First-principles data

Formula, Space group, Case, Method, Remark, Result, experimental value
Sn2MoO6, P321, -, r²SCAN+U, -, "unsigned on-site spin magnetic moment (Mo, w/ SOC) 1.12 μB", -
cubic LuCu5(1 1 1) surface, -, terminated by 3 Cu over Cu, r²SCAN, -, work function Φ 4.31 eV, -
rhombohedral CaZn17Al, "R3m, no. 160", -, r²SCAN, -, volume-normalized absorption cross section of a small nanosphere in water (400–700 nm) 7.6 μm²/μm³; volume-normalized absorption cross section of a small nanosphere in water (700–1350 nm) 2.4 μm²/μm³, -
orthorhombic CaMn2PN, "Cmcm, no. 63", at a temperature of 600 K, r²SCAN, -, frequency below which phonons contribute 50% of κ_L 87 1/cm; frequency below which phonons contribute 90% of κ_L 184 1/cm, -
tetragonal Sc5GeBi4, "I4/m, no. 87", -, r²SCAN+rVV10, -, imaginary part of the interband dielectric function at 0.5 eV 7.1; imaginary part of the interband dielectric function at 0.75 eV 29; imaginary part of the interband dielectric function at 1 eV 26; imaginary part of the interband dielectric function at 1.25 eV 17; imaginary part of the interband dielectric function at 1.5 eV 14; imaginary part of the interband dielectric function at 2 eV 14, -
wurtz-stannite Cu2FeSiS4, -, -, HSE06, -, calculated direct band gap 2.61 eV, -
brownmillerite-type C2A, -, -, r²SCAN, -, calculated VBM–CBM gap 4.34 eV, -
CeMgI6, P-31m, -, r²SCAN+rVV10 shifted to the HSE06 gap, -, long-wavelength refractive index 2.24; ε_∞ 5.01; n(589 nm) 2.57; static electronic birefringence 0.109; birefringence at 589 nm 0.278; direct absorption onset at α = 1 μm⁻¹ 1.79 eV, -
monoclinic Mo2Rh2Pt, "C2/c, no. 15", -, r²SCAN, -, Bader partial charge averaged over Mo sites 0.83 e; Bader partial charge averaged over Rh sites -0.42 e; Bader partial charge averaged over Pt sites -0.80 e, -
"fcc Pb(100)/tetragonal Si3Ge(112) [diamond structure (110)], fit 2", -, -, r²SCAN+rVV10, this method failed a lab check: work of separation, W_sep 1.40 J/m2, -
monoclinic Na2Ba3PaS6, "C2/m, no. 12", -, r²SCAN+rVV10, -, barium 5p occupation number per atom 6.0; DOS-weighted average of E − E_VBM over occupied Ba 5p states -13.69 eV; protactinium 6d occupation number per atom 2.4; protactinium 5f occupation number per atom 1.8; DOS-weighted average of E − E_VBM over occupied Pa 5f states -1.17 eV; sulfur 3p occupation number per atom 5.1, -
monoclinic SnGeTe2, "Pm, no. 6", arsenic on the tellurium site (As_Te), a hydrogen-like model (on r²SCAN+rVV10's band mass), a hydrogen-like estimate, acceptor transition level relative to the valence band maximum 0.00 eV; depth of the deepest CTL from the closest band edge 0.00 eV, -
monoclinic Ag3In2(AsO4)3, "C2/c, no. 15", -, r²SCAN, -, elastic shear modulus 32.7 GPa; E 87.4 GPa; Poisson's ratio ν 0.34; density 6.02 g/cm3; bulk modulus B 86.5 GPa; universal anisotropy index A^U 0.51, -
monoclinic CaAu6Zn6, "C2/m, no. 12", -, SOGGA, -, mean density of states in a window of roughly ±0.4 eV centred on E_F 0.292 states/eV per atom, -
monoclinic AgZnGaS3, "Cm, no. 8", antisite gallium on the zinc sublattice (Ga_Zn), HSE06, -, (+/0) CTL above the VBM 1.90 eV; (+/0) CTL below the CBM 0.03 eV, -
monoclinic Zn3Te2Se, "Cc, no. 9", free holes, HSE06 with spin–orbit coupling, -, Seebeck coefficient α for a doping density of 1e+18/cm³ at 900 K 625 μV K⁻¹; Seebeck coefficient α for a doping density of 1e+19/cm³ at 900 K 428 μV K⁻¹; Seebeck coefficient α for a doping density of 1e+20/cm³ at 900 K 238 μV K⁻¹; Seebeck coefficient α for a doping density of 1e+21/cm³ at 900 K 87 μV K⁻¹, -
TiNbMoAl, P4mm, "(110) surface, 9.2 Å film", HSE06, doubtful: it includes the strain energy of another functional's geometry, surface energy γ 2.42 J/m2, -
triclinic Co5Ni4Rh, "P1, no. 1", -, r²SCAN, -, magnetisation μ_0M 1.39 T; spin polarization P at the Fermi energy -70 %, -
trigonal Na2PtO2, "P-3m1, no. 164", -, PBEsol+U, -, volume per atom 16.2 Å3/atom, Na2PtO2 (Immm): volume = 13.71 Å³/atom (diffraction)
Sb4Te3, R-3m, -, r²SCAN+rVV10, -, CIELAB lightness L* 88; a* (CIELAB colour) 1; color parameter b* -2; chroma (C*_ab) 3, -
rhombohedral LiBiTe2, "R-3m, no. 166", -, GGA-PBEsol, -, electron effective mass m* 0.15 m0, -
trigonal Cd2SeS, "P3m1, no. 156", "cadmium-site vacancy (V_Cd), Wyckoff site 1b, x = 1/3, y = 2/3, z = 0.48", r²SCAN+rVV10 with HSE06 band edges, further charges may be stable, number of unpaired electrons per defect of charge +2 0.00; number of unpaired electrons per defect of charge -1 1; number of unpaired electrons per defect of charge -2 0.00, -
monoclinic Au5Ge, "C2, no. 5", -, r²SCAN, -, worst-axis resistivity scaling figure of merit ρ_0 × λ 19.0 ×10⁻¹⁶ Ω m², -
amorphous AlN, -, "Ni on Al's site, mean over sites", HSE06, this method missed its lab check in oxides; a learned potential made the glass, "vertical charge transition level above the VBM, charge 0 to -1 1.88 eV; vertical trap depth below the conduction band edge for q = 0 → -1 1.64 eV; vertical charge transition level above the VBM, charge -2 to -1 2.08 eV; vertical trap depth below the conduction band edge for q = -2 → -1 1.44 eV", -